First-principles data

Experiment gives unstrained Bi2O3 (P21/c) a volume of 16.47 Å³/atom (diffraction). With r²SCAN, we obtain for alpha-Bi2O3 (space group P21/c) (-2% uniaxial deformation along [100]) a volume of 16.6 Å³/atom.
With r²SCAN, we obtain for Pt3Cd (space group Pm-3m) a volume of 16.0 Å³/atom.
In the lab, Mo10K3O30 (C2/m) shows a volume of 14.08 Å³/atom (diffraction). With PBE+D3, we obtain for potassium blue bronze (Mo10K3O30) a volume of 14.3 Å³/atom.
With r²SCAN, we obtain for AlGa6La (space group P4/mmm) a volume of 19.9 Å³/atom.
Experimentally, Sn2Ba (P-3m1) has a volume of 34.65 Å³/atom (293 K, diffraction). Calculations on Sn2Ba (space group P-3m1) with HSE06+D3 yield a volume of 33.6 Å³/atom.
With N12-SX, we obtain for PbHgS2 (space group P-4m2) a volume of 30.5 Å³/atom.
Calculations on Zr5Hf3O4 (space group Imm2) with r²SCAN yield a volume of 15.8 Å³/atom.
As measured, LuVO4 (I41/amd) has a volume of 12.80 Å³/atom (298 K, diffraction). With GGA-PBEsol, we obtain for zircon-type LuVO4 (space group I41/amd) a volume of 12.7 Å³/atom.